Computed values

Mn5 Ta4 V1 (P4/mmm); r2SCAN meta-GGA; calculated band gap with spin-orbit coupling: 0.00 eV
Rh9 Si2 Sn3 Zr3 (P-62m); r2SCAN meta-GGA; calculated band gap with spin-orbit coupling: 0.00 eV
Cd0.5Zn0.5GeP2 (I-42d), substitutionally disordered alloy; HSE06 hybrid DFT; calculated band gap with spin-orbit coupling: 1.91 eV; calculated least direct gap: 1.96 eV; calculated gap bowing: 0.35 eV
Ga1 Pt1 Rh1 Ti1 (I-4m2); r2SCAN meta-GGA; calculated band gap with spin-orbit coupling: 0.00 eV
Bi2 Cs2 S1 Y2 (I4/mmm); HSE06 hybrid DFT; calculated band gap with spin-orbit coupling: 0.00 eV
C1 Cr1 Ga1 Ta1 (P63mc); r2SCAN meta-GGA; calculated band gap with spin-orbit coupling: 0.00 eV
CuMgSbSe3 (P21/m); HSE06 hybrid DFT; calculated band gap with spin-orbit coupling: 0.00 eV
Ag2Nb3TeSe6 (Amm2); r2SCAN meta-GGA; calculated band gap with spin-orbit coupling: 0.00 eV
Hf2 Hg1 Pd3 (P4mm); r2SCAN meta-GGA; calculated band gap with spin-orbit coupling: 0.00 eV
Ag1 Au4 Ga3 La2 (P-4m2); r2SCAN meta-GGA; calculated band gap with spin-orbit coupling: 0.00 eV
TlCmTe2 (R-3m); r2SCAN+rVV10; calculated band gap with spin-orbit coupling: 0.76 eV
Bi2ZrF11 (Ibam); HSE06 hybrid DFT; calculated band gap with spin-orbit coupling: 0.00 eV
(Bi0.75Sb0.25)2S3 (Pnma), substitutionally disordered alloy; HSE06 hybrid DFT; calculated band gap with spin-orbit coupling: 1.53 eV; calculated least direct gap: 2.07 eV; calculated gap bowing: 0.40 eV; bowing with spin-orbit coupling: 0.59 eV
Bi1 Pd1 Y1 (P63mc); r2SCAN meta-GGA; calculated band gap with spin-orbit coupling: 0.00 eV; vs expt.: Bi1 Pd1 Y1 (F-43m): band gap 0.1 eV (4.6 K, scanning tunnelling spectroscopy)
ordered ScSb0.5As0.5 (P63/mmc); HSE06 hybrid DFT; calculated band gap with spin-orbit coupling: 0.00 eV
Cr1 Se4 Ta2 (C2/m); r2SCAN meta-GGA; calculated band gap with spin-orbit coupling: 0.00 eV